First-principles data

With r2SCAN + spin-orbit coupling, we obtain for hexagonal Sr2CuZn2P3 (P6_3/mmc) (remark: The undoped crystal's own electrons and holes change the coefficient by 10 μV/K or more up to 10¹⁹ per cm³ at 600 K and up to 10²⁰ at 900 K, and the second set's often at heavier doping and lower temperature too. Those values hang on the gap, and on giving electrons and holes the same relaxation time. r2SCAN usually makes a gap too narrow. HSE06 gives these bands a gap of 0.81 eV) an intrinsic thermopower at 300 K with a scattering rate proportional to the density of states of 340 μV K⁻¹, an intrinsic thermopower at 600 K with a scattering rate proportional to the density of states of 215 μV K⁻¹ and an intrinsic thermopower at 900 K with a scattering rate proportional to the density of states of 195 μV K⁻¹.

With r2SCAN+rVV10, we obtain for monoclinic In2SnSe3 (P2_1/m) an energy above the convex hull of 121 meV per atom, a cohesion energy of 3.28 eV per atom, a theoretical density of 5.66 g/cm^3 and an energy of formation including the spin-orbit interaction of -0.470 eV per atom.

As measured, Ca2FeO3Cl (P4/nmm) has an ordered moment of 3.89 μB (for Fe, at 4 K, by neutron diffraction, on a powder). With PBEsol, we obtain for tetragonal Ca2FeO3Cl (P4/nmm) (under biaxial strain of -2% in the (001) plane) an average DOS within approximately ±0.4 eV of the Fermi level of 0.409 states/eV per atom, a spin polarization near the Fermi level of -62.78 %, a maximum spin magnetic moment on a single atom of 3.030 μ_B, a strain energy of 5.601 meV per atom and a mean in-plane stress (negative in compression) of -2.798 GPa.

With PBEsol, we obtain for hexagonal La2Ni3Ga (P6_3/mmc) a calculated band-gap energy of 0.0 eV.

Calculations on cubic SrCaAgZn (F-43m) with r2SCAN yield a mean imaginary dielectric constant ε₂ due to interband transitions at wavelengths of 800 to 2500 nm of 11.

With r2SCAN+rVV10, we obtain for orthorhombic K3NbTe2S2 (Fmm2) a cell volume per atom of 34 Å³ per atom.

With r2SCAN+rVV10 with HSE06 band edges, we obtain for the monoclinic lanthanum disilicate (011)/monoclinic lanthanum tantalate (100) interface a valence band lineup (La2Si2O7 measured from LaTaO4) of -0.331 eV and a conduction band lineup (La2Si2O7 measured from LaTaO4) of 1.62 eV.

With r2SCAN, we obtain for orthorhombic Ba2Pd5P4 (Fmmm) an interband part of Im ε(ω) at a photon energy of 3 eV of 6.4 and an interband part of Im ε(ω) at a photon energy of 5 eV of 6.4.

Calculations on monoclinic Ca3La2Pd4 (P2_1/c) with r2SCAN yield an average Bader charge of Ca of 1.29 e, an average Bader charge of La of 1.37 e and an average Bader charge of Pd of -1.65 e.

Calculations on monoclinic KLiSiAs2 (C2/m) with r2SCAN yield a m_e* (DOS) of 0.28 m_0, an effective density of states in the conduction band at 300 K of 3.8e+18 per cm³, an energy distance from the lowest conduction band to the next of 0.77 eV, a hole eff. mass of 0.65 m_0, a DOS effective mass m*_DOS (holes) of 1.7 m_0 and an effective density of states for holes at T = 300 K of 5.7e+19 per cm³.

With r2SCAN, we obtain for tetragonal ScMgRh4Al2 (P4/mmm) a modulus of rigidity of 94.6 GPa, a Young's modulus of elasticity of 241 GPa, a Poisson coefficient of 0.27, a theoretical density of 7.77 g/cm^3, a B of 176 GPa and an elastic anisotropy (universal index) of 0.02.

Calculations on monoclinic Li2CdSnS3Se (Cm) with HSE06 yield a cell volume per atom of 24 Å³ per atom.

Calculations on rhombohedral Mg2SeBr2 (R-3m) with r2SCAN+rVV10 yield a bandgap pressure coefficient α_P of 19.8 meV/GPa, a calculated slope of E_g versus the natural logarithm of volume of -0.51 eV, a calculated volume deformation potential of the minimum direct band gap of -2.52 eV and a B of 25.6 GPa.

Calculations on monoclinic Eu4BiI5 (C2/m) with r2SCAN+rVV10 yield an E(VB) − E(VB−1) in the spin channel of the valence-band maximum of 0.00 eV.

Calculations on Pa2O2SeS2 (R-3m) with r2SCAN+rVV10 yield a m_e* (DOS) of 4.8 m_0, an effective density of states in the conduction band at 300 K of 2.6e+20 per cm³, an energy distance from the lowest conduction band to the next of 0.20 eV, a hole eff. mass of 0.72 m_0, a DOS effective mass m*_DOS (holes) of 1.7 m_0 and an effective density of states for holes at T = 300 K of 5.3e+19 per cm³.

With r2SCAN, we obtain for tetragonal Ba2Cu2SeSF2 (P4mm) a highest linear electro-optical (Pockels) coefficient of 0.91 pm/V, a (n³r)_max of 10.2 pm/V and a highest n³r normalized by the relative permittivity in the field direction of 0.75 pm/V.